DFT results

Crystal & Space group & Theory & Result & observed \\
\hline
antifluorite Li2S & Fm-3m & DFT-PBE & average volume per atom 15 Å3/atom & volume 15.62 Å³/atom (diffraction) \\
tetragonal CaYRh4Ge4 & P4/mmm, No. 123 & PBEsol+DMFT at 600 K with a fixed double counting, paramagnetic & DMFT gap in the paramagnetic phase 0.0 eV; mass enhancement m*/m from DFT+DMFT 1.1; Sommerfeld constant per formula unit calculated within DMFT 10.3 mJ/(mol K²); largest instantaneous local magnetic moment along one axis from DMFT 1.17 μB; DMFT long-time local moment along one axis in the paramagnetic state, maximum over sites 0.0 μB & - \\
tetragonal AlB2N3 & I-4m2, No. 119 & GW (G0W0@PBE) & calculated electronic band gap 4.6 eV & - \\
rhombohedral Li2MgMn3O8 & R-3m, No. 166 & WC & largest on-site spin moment 2.448 μB & Li2MgMn3O8 (cation-ordered cubic spinel, P4332): ordered moment 3 μB (powder, for Mn, 1.8 K, SQUID magnetisation isotherm up to 7 T) \\